Simulation summary

FeLiSi2O6 (space group P21/c, No. 14); HSE06; sizes of the largest moments within atomic spheres (Fe): 4.01 μB; sizes of the largest moments within atomic spheres (O): 0.12 μB
IrAgCl6 (space group C2, No. 5); HSE06; sizes of the largest moments within atomic spheres (Ir): 0.59 μB; sizes of the largest moments within atomic spheres (Ag): 0.37 μB; sizes of the largest moments within atomic spheres (Cl): 0.13 μB
nickel tantalate (space group Pbcn, No. 60); HSE06; sizes of the largest moments within atomic spheres (Ni): 1.73 μB; vs experiment: NiTa2O6 (P42/mnm): ordered moment 1.6 μB (for Ni, 1.5 K, neutron powder diffraction)
CrMgSF5 (space group P1, No. 1); HSE06; sizes of the largest moments within atomic spheres (Cr): 2.41 μB; sizes of the largest moments within atomic spheres (S): 0.43 μB
PdCuAg2Br6 (space group P1, No. 1); HSE06; sizes of the largest moments within atomic spheres (Cu): 0.52 μB
CeBaNaCl6 (space group P-31c, No. 163); HSE06; sizes of the largest moments within atomic spheres (Ce): 0.98 μB
Ti2NiMgO6 (space group R3, No. 146); HSE06; sizes of the largest moments within atomic spheres (Ni): 1.71 μB
LiNi6O6F (space group I4/mmm); HSE06; sizes of the largest moments within atomic spheres (Ni): 1.68 μB
BaCaNiF6 (space group P-31c); HSE06; sizes of the largest moments within atomic spheres (Ni): 1.76 μB
Ce2PaO4Se (space group P4/mmm); HSE06; sizes of the largest moments within atomic spheres (Ce): 0.93 μB; sizes of the largest moments within atomic spheres (Pa): 0.80 μB
CrVO4-type titanium(III) orthophosphate; HSE06; sizes of the largest moments within atomic spheres (Ti): 0.70 μB